Calculated properties

crystal, symmetry, case, functional, remark, result, measured
tetragonal K3TaO8, "I-42m, No. 121", "biaxial ε∥ = +0.75%, (001) plane", DFT (r2SCAN), doubtful: two programs disagree under PBEsol, hole mass (harmonic mean over directions) 3.997 m_e, -
tetragonal RbCrH4, "P4/mmm, No. 123", -, DFT (r2SCAN), -, density 3.12 g/cm³; energy above competing phases 42 meV/atom; cohesive energy 2.40 eV/atom, -
ThTaO3(BO3), Cmcm, -, DFT (r2SCAN), -, energy of formation -3.2 eV/atom, -
Ni3CoO4, Pm-3m, -, DFT (r2SCAN), -, volume 9 Å³/atom, -
cubic cesium auride, "Pm-3m, No. 221", "biaxial ε∥ = -0.5%, (001) plane", PET-OMat-S (machine-learned potential), -, volume 42 Å³/atom, "unstrained CsAu (Pm-3m): volume = 38.60 Å³/atom (293 K, diffraction)"
cubic Ti3Sb, "Pm-3n, No. 223", -, DFT (r2SCAN), -, density 6.17 g/cm³; energy above competing phases -35 meV/atom; cohesive energy 4.59 eV/atom; states at Fermi level 0.64 per eV per atom, -
GeSnO3, Amm2, -, SevenNet-0 (machine-learned potential), -, lowest optical phonon at the zone centre (negative if imaginary) -224.2 cm⁻¹, -
monoclinic Na5Bi2H, "C2/m, No. 12", -, DFT (r2SCAN), -, energy of formation -0.3 eV/atom, -
CaRh2P2, I4/mmm, -, DFT (r2SCAN), -, "spin polarisation of the current, negative for the minority spin 0.0 %", -
hexagonal AgSb, "P-6m2, No. 187", -, DFT (r2SCAN), -, "density of states within about 0.2 eV of the Fermi level 0.398 states/eV per atom; mean Fermi velocity 11.60 10⁵ m/s; Drude plasma energy (mean over directions) 8.281 eV; Drude plasma energy (in the basal plane) 9.030 eV; Drude plasma energy (along c) 6.530 eV; resistivity times mean free path, ρλ (mean over directions) 9.015 10⁻¹⁶ Ω m²", -
K3Sb, P63/mmc, -, HSE06@PBE, -, calculated smallest direct gap 1.006 eV, "band gap = 1.1 eV (hexagonal, Na3As type, n-type)"
ScCu2Al, Fm-3m, -, DFT (r2SCAN), -, energy of formation -0.4 eV/atom, -
trigonal BAl2As3, "P3m1, No. 156", -, DFT-PBEsol, -, density 4.042 g/cm³; mean distance to the nearest neighbour 2.267 Å; lattice constant a 3.801 Å; lattice constant c 9.504 Å; mean distance from the B site to its 4 nearest neighbours 2.233 Å, -
cubic NaCo3Ru4O12, "Im-3, No. 204", -, DFT (r2SCAN), -, density 6.55 g/cm³; energy above competing phases 47 meV/atom; cohesive energy 4.97 eV/atom; states at Fermi level 0.20 per eV per atom, -
NaCl-type yttrium arsenide, -, "biaxial ε∥ = -3%, (001) plane", DFT-PBE, -, volume 23 Å³/atom, unstrained YAs (Fm-3m): volume = 24.21 Å³/atom (diffraction)
α-gallium oxide, -, -, PBE+D3, -, calculated smallest direct gap 2.934 eV, smallest direct gap = 5.32 eV (corundum)